## Sc2Sr2O5 in C2/m
r2SCAN + spin-orbit coupling results
valence-band spin splitting: 0.00 meV
k-linear spin-splitting coefficient of the valence band: 0.00 eV Å
spin-splitting energy ΔE (CB): 0.00 meV
spin-splitting coefficient αCB: 0.00 eV Å

## YSrB2O6 in R-3
MACE-MPA-0 (machine-learned potential) results
remark: without LO-TO splitting
highest-frequency Γ mode without LO–TO splitting: 1084 cm⁻¹

## Zr4ScN5 in I4/m
DFT (r2SCAN) results
3d orbital population per Sc atom (occupied states): 1.5
occupied Sc 3d band center relative to the Fermi level: -4.21 eV
4d orbital population per Zr atom (occupied states): 2.4
occupied Zr 4d band center relative to the Fermi level: -4.31 eV
2p orbital population per N atom (occupied states): 4.2
occupied N 2p band center relative to the Fermi level: -5.12 eV

## Ga2BaP2O7 in R32
vdW-DF-cx results
remark: doubtful: the cell's symmetry or starting geometry may have kept it from a lower structure
electron effective mass: 2.46 m_0

## ZrHf3CN2 in R3m
PET-OMAD-S (machine-learned potential) results
frequency of the lowest Γ-point optical mode (negative values denote imaginary frequencies): 65.68 cm⁻¹

## Tl2ZrI8 in C2/m
r2SCAN+rVV10 results
volume per atom: 42.6 Å3/atom

## CuCaN in P42/mmc, Cu_Ca
r2SCAN with HSE06 band edges results
(0/−) acceptor level above the valence band: 0.08 eV
(0/−) acceptor level below the conduction band: 1.31 eV

## K2VBr4 in Cmmm
hybrid DFT (HSE06) results
computed E_gap: 3.92 eV

## GaIrSc in Pnma
DFT (r2SCAN) results
N(EF) with SOC: 0.50 per eV per atom

## Mn5Li7O12 in P-1
r2SCAN+U results
largest spin magnetic moment in an atom-centered sphere: 3.29 μ_B

## Ge0.973C0.027 in Fd-3m, random alloy
hybrid DFT (HSE06) results
bandgap calculated with spin–orbit coupling (SOC): 0.50 eV

## Ga2PtMg2 in C2/m
DFT (r2SCAN) results
remark: metallic, and in good metals electrons carry most of the heat
K/μ: 3.29
longitudinal elastic wave velocity (vl): 4.00 km/s
transverse sound velocity: 1.86 km/s
average sound velocity: 2.09 km/s
Debye characteristic temperature: 237 K
κ_min: 0.62 W m⁻¹ K⁻¹

## CuFe2(AsO4)2(OH)2 in P-1
r2SCAN+U results
H–O nearest-neighbor distance: 0.97 angstrom
As–O nearest-neighbor distance: 1.67 angstrom
Fe–O nearest-neighbor distance: 1.91 angstrom
Cu–O nearest-neighbor distance: 1.94 angstrom

## zinc oxysulfate (Zn3O(SO4)2) in P21/m, O_i, in the growth environment that most promotes this defect
r2SCAN with HSE06 band edges results
formation energy in the +1 charge state with the Fermi level at the valence band maximum: 1.93 eV
formation energy in the 0 charge state with the Fermi level at the valence band maximum: 3.10 eV
formation energy in the -1 charge state with the Fermi level at the valence band maximum: 5.87 eV
formation energy in the -2 charge state with the Fermi level at the valence band maximum: 9.00 eV

## Mg3InN in Pm-3m
DFT (r2SCAN) results
CIE L*: 81
a* (CIELAB colour): 7
colour coordinate b*: 20
chroma in the CIE L*a*b* colour space: 21

## TlCd3Sr4 in I4/mmm
DFT (PBEsol) results
electrical resistivity due to phonon scattering at 300 K along the least resistive direction, with spin-orbit interaction: 37.18 micro-ohm cm
resistivity anisotropy ρ_max/ρ_min with SOC: 1.04
phonon-limited resistivity at 77 K from the Ziman formula, including spin-orbit coupling: 8.57 micro-ohm cm
phonon-limited (1/ρ)(dρ/dT) at T = 300 K (with SOC): 0.339 % per K
Drude relaxation time at 300 K with spin-orbit coupling: 10.7 fs
ħω_p (PBEsol+SOC): 3.49 eV

## Cmce KO(110) on I-42d CuGaS2(101)
r2SCAN+rVV10 results
ideal work of separation: 0.925 J m-2
d_min (film–substrate): 1.87 angstrom
interfacial dipole: -2.64 eV

## Y3ScFe8 in R3m
DFT (r2SCAN) results
4d orbital population per Y atom (occupied states): 2.4
occupied Y 4d band center relative to the Fermi level: -1.76 eV
3d orbital population per Sc atom (occupied states): 1.9
occupied Sc 3d band center relative to the Fermi level: -1.31 eV
3d orbital population per Fe atom (occupied states): 6.8
occupied Fe 3d band center relative to the Fermi level: -2.01 eV

## C14H18N2S6 in P-1
r2SCAN+rVV10 results
volume per atom: 10.5 Å3/atom
experiment: volume = 10.94 Å³/atom (100 K, diffraction)

## MgNiO2 in R-3m
r2SCAN+U results
energy separation to the next valence band of the same spin: 0.00 eV

## V12O29 in C2/m
DFT (r2SCAN) results
bulk elastic modulus: 80 GPa

## Co3Sc2Ge4 in Cmce
DFT (r2SCAN) results
electronic density of states at the Fermi level N(EF): 0.41 per eV per atom

## ZnCuTi4 in P4/mmm
PET-OMat-S (machine-learned potential) results
highest Γ-point phonon frequency of the simulation cell: 278.6 cm⁻¹

## La2Cu3InGe4 in P-4m2
DFT (r2SCAN) results
5s orbital population per In atom (occupied states): 1.0
occupied In 5s band center relative to the Fermi level: -7.14 eV
5p orbital population per In atom (occupied states): 2.0
occupied In 5p band center relative to the Fermi level: -4.66 eV
4s orbital population per Ge atom (occupied states): 1.4
occupied Ge 4s band center relative to the Fermi level: -8.89 eV